[measured] Ho7Te2Au2 (C2/m, 44 atoms per cell, 273 K, diffraction): cell volume V = 1186 Å³, or 26.95 Å³ per atom
[measured] CHO (P-1, Z = 10, 160 K, diffraction): cell volume V = 289.2 Å³, or 9.64 Å³ per atom
[measured] GdInAu (P-62m, Z = 3, diffraction): cell volume V = 204.4 Å³, or 22.71 Å³ per atom
[measured] Ga9Ni13 (C2/m, Z = 2, diffraction): cell volume V = 542.2 Å³, or 12.32 Å³ per atom
[measured] K4SnSb2F14 (P-1, 21 atoms per cell, 298 K, diffraction): cell volume V = 346.5 Å³, or 16.50 Å³ per atom
[measured] H6C6SINO3 (Pna21, 72 atoms per cell, 130 K, diffraction): cell volume V = 870.5 Å³, or 12.09 Å³ per atom